First-principles data

compound	space group	functional	result	lab value
PdCuAg	Cmcm	r²SCAN	E_above_hull 49 meV per atom; E_coh per atom 3.67 eV atom⁻¹; N(EF) 0.28 per eV per atom; γ_bare 1.98 mJ/(mol K²); density 10.53 g cm⁻³	-
Y2ScIr2	P4/mbm	r²SCAN	E_above_hull 97 meV per atom; E_coh per atom 6.12 eV atom⁻¹; N(EF) 0.56 per eV per atom; γ_bare 6.55 mJ/(mol K²); density 9.31 g cm⁻³; energy of formation including the spin-orbit interaction -0.797 eV atom⁻¹	-
Mg5AuIn	P4/mmm	r²SCAN	E_above_hull 1 meV per atom; E_coh per atom 2.36 eV atom⁻¹; N(EF) 0.31 per eV per atom; γ_bare 5.11 mJ/(mol K²); density 4.75 g cm⁻³; energy of formation including the spin-orbit interaction -0.314 eV atom⁻¹	-
SrRuZnGa2	P4/mmm	r²SCAN	E_above_hull 0.0 meV per atom; E_coh per atom 3.46 eV atom⁻¹; N(EF) 0.29 per eV per atom; γ_bare 3.45 mJ/(mol K²); density 5.95 g cm⁻³	-
Ca2Pt4AuSi3	P-4m2	r²SCAN	E_above_hull 88 meV per atom; E_coh per atom 5.30 eV atom⁻¹; N(EF) 0.49 per eV per atom; γ_bare 11.6 mJ/(mol K²); density 10.44 g cm⁻³; energy of formation including the spin-orbit interaction -0.853 eV atom⁻¹	-
YScNi2	Fm-3m	r²SCAN	E_above_hull 65 meV per atom; E_coh per atom 4.72 eV atom⁻¹; N(EF) 0.66 per eV per atom; γ_bare 6.24 mJ/(mol K²); density 6.01 g cm⁻³	-
Ti2VIr	P4_2/mmc	r²SCAN	E_above_hull 78 meV per atom; E_coh per atom 5.88 eV atom⁻¹; N(EF) 0.77 per eV per atom; γ_bare 7.28 mJ/(mol K²); density 9.48 g cm⁻³; energy of formation including the spin-orbit interaction -0.597 eV atom⁻¹	-
BaAu2Zn6	P4/mmm	r²SCAN	E_above_hull 103 meV per atom; E_coh per atom 2.24 eV atom⁻¹; N(EF) 0.32 per eV per atom; γ_bare 6.84 mJ/(mol K²); density 9.02 g cm⁻³; energy of formation including the spin-orbit interaction -0.277 eV atom⁻¹	-
PaHSeBr	R3m	r2SCAN+rVV10	E_above_hull 4 meV per atom; E_coh per atom 4.68 eV atom⁻¹; N(EF) 0.44 per eV per atom; γ_bare 4.16 mJ/(mol K²); density 7.15 g cm⁻³; energy of formation including the spin-orbit interaction -1.334 eV atom⁻¹	-
Cu5Ge2Te7	C2	r2SCAN+rVV10	E_above_hull 1 meV per atom; E_coh per atom 3.42 eV atom⁻¹; N(EF) 0.28 per eV per atom; γ_bare 9.1 mJ/(mol K²); density 6.19 g cm⁻³; energy of formation including the spin-orbit interaction -0.110 eV atom⁻¹	-
MnVTe3	P2_1/m	r2SCAN+rVV10	E_above_hull 39 meV per atom; E_coh per atom 3.70 eV atom⁻¹; N(EF) 0.37 per eV per atom; γ_bare 4.30 mJ/(mol K²); density 6.42 g cm⁻³; energy of formation including the spin-orbit interaction -0.512 eV atom⁻¹	-
CaNi3	R-3m	r²SCAN	E_above_hull 0.0 meV per atom; E_coh per atom 4.13 eV atom⁻¹; N(EF) 0.69 per eV per atom; γ_bare 6.48 mJ/(mol K²); density 6.33 g cm⁻³	Sommerfeld coefficient = 36.28 mJ/(mol K²) (with spin fluctuations fitted by a separate term, at a low temperature, by heat-pulse relaxation calorimetry, on a single crystal)
Sc4Rh2CuGa	R-3m	r²SCAN	E_above_hull 46 meV per atom; E_coh per atom 4.96 eV atom⁻¹; N(EF) 0.51 per eV per atom; γ_bare 9.52 mJ/(mol K²); density 6.25 g cm⁻³	-
Mg15V	P-6m2	r²SCAN	E_above_hull 42 meV per atom; E_coh per atom 1.85 eV atom⁻¹; N(EF) 0.33 per eV per atom; γ_bare 12.3 mJ/(mol K²); density 1.96 g cm⁻³	-
Pd3Bi	P6_3/mmc	r²SCAN	E_above_hull 28 meV per atom; E_coh per atom 3.86 eV atom⁻¹; N(EF) 0.68 per eV per atom; γ_bare 6.40 mJ/(mol K²); density 12.7 g cm⁻³; energy of formation including the spin-orbit interaction -0.155 eV atom⁻¹	-
Ca2MgAu4Ga3	P-4m2	r²SCAN	E_above_hull 31 meV per atom; E_coh per atom 3.43 eV atom⁻¹; N(EF) 0.42 per eV per atom; γ_bare 9.9 mJ/(mol K²); density 8.83 g cm⁻³; energy of formation including the spin-orbit interaction -0.644 eV atom⁻¹	-